DFT results

LDA run on strontium oxide (SrO) in #194, started as P63/mmc finished: standard entropy at 298.15 K = 52.32 J/(mol K) [lab value: SrO (Fm-3m): standard entropy = 54.4 J/(mol K) (298.15 K, evaluated compilation)]
r2SCAN run on MoSi in #129 finished: standard entropy at 298.15 K = 43.78 J/(mol K)